First-principles data

With DFT-r2SCAN, we obtain for CrMnS2 (space group R3m) (remark: the magnetic order is undecided) a largest site-resolved magnetic moment of 4.08 Bohr magnetons, a magnetization of 0.21 T and a magnitude of the spin polarisation P at the Fermi energy of 100 %.

Calculations on V9Mn2K2O17 (space group P1) with r²SCAN+U yield a mass per unit volume of 4.14 g/cm^3 and a ΔE vs. competing phases of 26 meV per atom.

With strained cells' levels (r²SCAN, without spin-orbit coupling), we obtain for K2TiWN4 (space group I-4) (temperature: 300, bands: hse06, carriers: holes, doping: 19) a deformation potential E_def of the valence band of 3.2 eV.

With DFT (LDA), we obtain for CuPt7 (space group Fm-3m) a computed bandgap energy of 0.00 eV.

Calculations on zirconium diphosphide (space group P6/mmm) with WC yield a mean atomic volume of 16.2 Å³/atom. Experimentally, ZrP2 (Pnma) has a volume of 16.69 Å³/atom (diffraction).

With DFT-HSE06, we obtain for spinel mercury chromium selenide a computed bandgap energy of 0.45 eV. In experiments on HgCr2Se4 (Fd-3m), the optical gap is 0.84 eV (spinel, 298 K).

With r²SCAN+rVV10, we obtain for K5AuBi2 (space group I4/mcm) a net spin moment of 0.00 Bohr magnetons per atom.

Calculations on KRhGe (space group P4/nmm) with DFT-r2SCAN yield a minimum plasma frequency over all directions of 0.11 eV, a largest principal plasma frequency of 2.26 eV, a root-mean-square band velocity at E_F of 4.70 10⁵ m/s, a ρ × λ of 68.8 10⁻¹⁶ Ω m², a ρ_0λ along the optimal transport axis of 45.9 10⁻¹⁶ Ω m² and a spin polarization P of the electric current (P < 0 for minority spin) of 0.0 %.

With DFT-r2SCAN, we obtain for Bi3LaO4S2 (space group Pm) a ΔE_f of -1.64 eV/atom.

Calculations on a sheet of WSSe (space group R3m) (1 layer) with PBE+D3(BJ) yield an energy of cleavage of 0.59 J m-2.

With WC, we obtain for body-centered cubic elemental lithium (+0.8% biaxial strain parallel to (001)) a resistivity–mean free path product in the basal plane of 9.394 10⁻¹⁶ Ω m² and a ρλ product along [001] of 9.367 10⁻¹⁶ Ω m².

Calculations on cubic Rh2CuO4 with DFT-PBE yield a largest site-resolved magnetic moment of 0.28 Bohr magnetons, a magnetization of 0.15 T, a magnitude of the spin polarisation P at the Fermi energy of 71 % and an energy gain of the FM state over the most stable alternative spin configuration of 7 meV per magnetic atom. When Rh2CuO4 (tetragonally distorted spinel, I41/amd) is measured, the ordered moment is 0.56 μB (powder, for Cu, 4 K, neutron scattering).

With r²SCAN+rVV10, we obtain for ordered HgTe0.75Se0.25 (space group P-43m) a ΔE_f of -0.17 eV/atom.

Calculations on Al2La2Si (space group Cmcm) with DFT-r2SCAN yield a largest site-resolved magnetic moment of 0.18 Bohr magnetons, a magnetization of 0.04 T, a magnitude of the spin polarisation P at the Fermi energy of 31 % and an energy gain of the FM state over the most stable alternative spin configuration of 0.1 meV per magnetic atom.

With DFT-r2SCAN, we obtain for Ta6Ni16Si7 (space group Fm-3m) a mass per unit volume of 10.67 g/cm^3, a ΔE vs. competing phases of -72 meV per atom, a crystal binding energy relative to isolated atoms of 5.97 eV/atom and a D(E_F) of 0.59 per eV per atom.

With DFT-r2SCAN, we obtain for FeKI4 (space group P4/nbm) a net spin moment of 0.00 Bohr magnetons per atom.